With r²SCAN, we obtain for Al3Ir4Mo in P4/mmm, no. 123 a theoretical energy gap of 0.00 eV.

Calculations on Sr2YBiCu2O7 in Ima2 with r²SCAN yield a theoretical energy gap of 0.49 eV.

Calculations on Ti2NiAl3 in R-3m with HSE yield a theoretical energy gap of 0.00 eV.

Calculations on hexagonal ZrO in P-62m, no. 189 with HSE yield a theoretical energy gap of 0.00 eV.

Calculations on CsBi2VO6 in Cc with G0W0 with spin-orbit coupling yield a theoretical energy gap of 4.47 eV.

Calculations on ZnSnF6 in P312 with DD-RSH-CAM yield a theoretical energy gap of 10.54 eV.

With HSE, we obtain for PuCa2O5 in C2/c, no. 15 a theoretical energy gap of 2.97 eV.

As measured, Cd0.75Zn0.25O (alloy, Fm-3m) has an optical gap of 2.8 eV. Calculations on ordered Cd0.75Zn0.25O in Pmn21, no. 31 with HSE yield a theoretical energy gap of 1.30 eV.

Calculations on Al2Cu2NiPtTi2 in P-4m2, no. 115 with BEEF-vdW yield a theoretical energy gap of 0.00 eV.

With HSE, we obtain for CuFrCl3 in C2/c, no. 15 a theoretical energy gap of 2.73 eV.

Calculations on CuLaTe2 in P21/c, no. 14 with HSE yield a theoretical energy gap of 0.43 eV.

Calculations on PdAgF3 in P21/m, no. 11 with HSE yield a theoretical energy gap of 2.22 eV.

Calculations on AlNiCl6 in C2/m, no. 12 (ε_biax = +3% in the (100) plane) with HSE yield a theoretical energy gap of 0.89 eV.

Calculations on Ni5B3 in Amm2, no. 38 with r²SCAN yield a theoretical energy gap of 0.00 eV.

With HSE, we obtain for Ti6TlInN2 in P4/mmm a theoretical energy gap of 0.00 eV.

With HISS, we obtain for VMg3O4 in P2/c, no. 13 a theoretical energy gap of 4.74 eV.

With HSE06+D3, we obtain for CO2 in Pnma (at 2 GPa) a theoretical energy gap of 8.54 eV.

In experiments on CoSn (P6/mmm), the band gap is 0 eV (metallic, no gap). With r²SCAN, we obtain for CoSn in C2/m a theoretical energy gap of 0.00 eV.

In the lab, MoTe2 (P63/mmc) shows a band gap of 0.94 eV (room-temperature photoluminescence). Calculations on MoTe2 in P-6m2 with HSE yield a theoretical energy gap of 1.28 eV.

With GW (G0W0 from HSE06), we obtain for Be4KAs3 in P4/mmm, no. 123 a theoretical energy gap of 1.28 eV.

With HSE, we obtain for Ga3In2Cu5S10 in I-4, no. 82 a theoretical energy gap of 1.75 eV.

With HSE, we obtain for MoPt2-type CrNi2 in Immm a theoretical energy gap of 0.00 eV.

Calculations on Na3LiCe2S6 in C2/m with HSE yield a theoretical energy gap of 2.45 eV.

As measured, KSb (P21/c) has a band gap of 0.9 eV. With r2SCAN+rVV10, we obtain for KSb in P212121, no. 19 a theoretical energy gap of 0.90 eV.